1. Ga2CaP2O7 (space group No. 155): MACE-MPA-0 (machine-learned potential) average volume per atom 15 Å3/atom
2. WIn2O6 (space group No. 19): DFT-r2SCAN average volume per atom 12 Å3/atom
3. BiKF6 (space group No. 149): DFT-HSE06 average volume per atom 21 Å3/atom; vs experimental value: BiKF6 (P-4c2): volume = 17.33 Å³/atom (diffraction)
4. CuCsCl2F (space group No. 139): r2SCAN+U+rVV10 average volume per atom 23 Å3/atom
5. β-PbO (space group Pbcm), -0.8% uniaxial strain along [001]: HSE06+D3 average volume per atom 20 Å3/atom; vs experimental value: unstrained PbO (Pbcm): volume = 19.30 Å³/atom (diffraction)
6. SnPt2Si2 (space group No. 194): DFT (LDA) average volume per atom 17 Å3/atom
7. RuHf2 (space group No. 164): DFT-r2SCAN average volume per atom 18 Å3/atom
8. Ga2NiCoIr2FeHf (space group No. 24): DFT-PBEsol average volume per atom 13 Å3/atom
9. InYPbCl6 (space group No. 163): r2SCAN+rVV10 average volume per atom 32 Å3/atom
10. NaAl2GeAs (space group P3m1): r2SCAN+rVV10 average volume per atom 22 Å3/atom
11. C16H2Br2F10N4 (space group No. 2): r2SCAN+rVV10 average volume per atom 12 Å3/atom; vs experimental value: volume = 12.45 Å³/atom (100 K, diffraction)
12. MgSc3O (space group No. 221): SevenNet-l3i5 (machine-learned potential) average volume per atom 18 Å3/atom
13. CoCrLaSi2 (space group No. 129): DFT-PBEsol average volume per atom 16 Å3/atom
14. ZrSe2 (space group No. 166), +1.5% biaxial strain in the (0001) plane: DFT (LDA) average volume per atom 25 Å3/atom
15. Sr5Ba2NaKSi16 (space group No. 1), no spin: DFT-r2SCAN average volume per atom 27 Å3/atom
16. PbCa3Ge2O8 (space group No. 5): DFT-r2SCAN average volume per atom 14 Å3/atom
17. In3MnZr (space group No. 10): DFT-r2SCAN (remark: not the ground state) average volume per atom 21 Å3/atom
18. rutile SnO2 (space group P42/mnm), -0.8% uniaxial strain along [110]: DFT-PBEsol average volume per atom 12 Å3/atom; vs experimental value: unstrained SnO2 (P42/mnm): volume = 11.91 Å³/atom (diffraction)
19. CsKI2 (space group R-3m): r2SCAN+rVV10 average volume per atom 49 Å3/atom
20. chalcopyrite SnZnSb2, -0.75% biaxial strain in the (110) plane: DFT-HSE06 average volume per atom 31 Å3/atom
21. In4N2PSb (space group No. 8): SevenNet-l3i5 (machine-learned potential) average volume per atom 23 Å3/atom
22. C14H20CoSi2 (space group No. 4): r2SCAN+rVV10 average volume per atom 9 Å3/atom
23. PuFeSrO6 (space group No. 163): r2SCAN+U average volume per atom 15 Å3/atom
24. ordered Sn0.5Ge2.5N4 (space group No. 216), -1.6% biaxial strain in the (001) plane: DFT (LDA) average volume per atom 10 Å3/atom